Simulation summary

r²SCAN+U run on Ni2Fe3P6TeO24 in R3 (remark: without LO-TO splitting) finished: top zone-centre optical mode = 1230 1/cm
r²SCAN + spin-orbit coupling run on rhombohedral yttrium oxyfluoride in R-3m, conduction-band electrons finished: peak thermoelectric power factor per relaxation time at 300 K = 18 ×10¹⁰ W/(m K² s), peak thermoelectric power factor per relaxation time at 600 K = 34 ×10¹⁰ W/(m K² s), peak thermoelectric power factor per relaxation time at 900 K = 47 ×10¹⁰ W/(m K² s)
r²SCAN run on RbCoH3 in P63/mmc finished: ε2 at 3 eV excluding the intraband (Drude) term = 0.59, ε2 at 5 eV excluding the intraband (Drude) term = 0.92
HSE run on Ac2MgN2I2 in I4/mmm finished: calculated VBM–CBM gap = 1.42 eV
r²SCAN+rVV10 run on orthorhombic Ag2SO4 in Fddd finished: mean atomic volume = 13.4 A^3/atom; vs measured: volume = 13.40 Å³/atom (diffraction)
LDA run on Cu3Au2Sn in C2 finished: formation energy per atom = -0.02 eV atom⁻¹
r²SCAN+rVV10 run on K3TmBi2S6 in C2/m (remark: 4f levels left out) finished: energy above the hull (EAH) = 0.0 meV atom⁻¹, density = 4.76 g/cc, DFT+SOC formation energy = -1.321 eV atom⁻¹
GGA-PBEsol run on NbW4Mo(010) in Cmm2, slab thickness = 13.4 Å finished: E_surf = 3.31 J/m^2
HSE run on LaRh6In5 in Cmmm finished: DOS near EF (about ±0.4 eV) = 0.274 states/eV per atom
HSE06 + spin-orbit coupling run on CaBi3O6 in R-3 finished: undoped Seebeck coefficient at 300 K = 8 μV K⁻¹, undoped Seebeck coefficient at 600 K = 15 μV K⁻¹, undoped Seebeck coefficient at 900 K = 18 μV K⁻¹
r²SCAN run on Ru3Al2Ge in P-3m1, (10-12) surface finished: electron work function = 4.72 eV
G0W0+BSE run on Ruddlesden-Popper barium orthostannate in I4/mmm, +3% [100] uniaxial strain finished: binding energy Eb of the lowest-energy direct exciton = 0.517 eV, first bright exciton energy EX = 4.710 eV, index of refraction n at a wavelength of 589 nm accounting for electron-hole attraction = 2.019
r²SCAN run on ScRh7 in Fm-3m finished: CIELAB lightness L* = 91, CIELAB red-green coordinate a* = -1, CIELAB b* = 7, CIE 1976 a,b chroma = 7
r²SCAN run on Cs2BaOsO6 in Fm-3m finished: slope of Eg versus pressure = 7.9 meV/GPa, calculated band gap volume deformation potential = -0.55 eV, calculated derivative of the smallest direct gap with respect to ln V = -0.59 eV, bulk modulus = 69.9 GPa
r²SCAN run on Cu2MgSiSe4 in I-42m, at a temperature of 600 K finished: upper cut-off frequency enclosing 50% of the integrated spectral thermal conductivity κ(ω) = 30 1/cm, upper cut-off frequency enclosing 90% of the integrated spectral thermal conductivity κ(ω) = 83 1/cm
GGA-PBEsol run on stannite CFTS (remark: not the ground state) finished: formation energy per atom = -0.35 eV atom⁻¹; vs measured: formation enthalpy = -417.3 kJ/mol (298.15 K, calorimetry of reaction from binary sulfides)
r²SCAN run on beta-hafnium molybdate in C2/c finished: effective mass of electrons at an angle of 13° to the crystallographic c axis = 1.2 m_e, conduction-band effective mass 13° off the bc-plane normal = 2.6 m_e, conduction-band effective mass along b = 2.9 m_e
r²SCAN run on Rb2CeZn3F12 in R-3m finished: formation energy per atom = -3.05 eV atom⁻¹
HSE run on Na2MnRuO6 in P2_1/c finished: calculated VBM–CBM gap = 0.57 eV
r²SCAN run on TiCoBe2 in I4/mmm finished: maximum atomic magnetic moment μ_max = 1.07 μ_B, magnetization = 0.00 T, spin polarization ratio at the Fermi energy (absolute value) = 0.00 %, energy by which FM order is favored over the best competing order = -37 meV per magnetic atom
r²SCAN run on KYRuH6 in F-43m finished: density-of-states mass of conduction electrons = 1.6 m_e, conduction band effective density of states Nc at 300 K = 5.3e+19 per cm³, ΔE to next CB = 0.73 eV, valence-band hole effective mass = 33 m_e, hole density-of-states effective mass = 38 m_e, effective valence band density of states (300 K) = 5.8e+21 per cm³
r²SCAN run on LiEuLuS3 in C2/m finished: formation energy per atom = -2.20 eV atom⁻¹
rVV10 run on TiIrHgAl in F-43m finished: formation energy per atom = -0.27 eV atom⁻¹
HSE run on CaAg2CoF6 in P21/c finished: calculated minimum direct energy gap = 3.21 eV